{"compound": "NiSi2", "space_group": "Pnnm, No. 58", "experiment": "NiSi2 (Fm-3m): volume 13.17 Å³/atom (diffraction)", "method": "GFN1-xTB (tight binding)", "volume [Å³ per atom]": 15.5}
{"compound": "UCsSe2", "space_group": "R-3m, No. 166", "method": "r²SCAN+rVV10", "states at Fermi level with spin-orbit coupling [per eV per atom]": 0.25}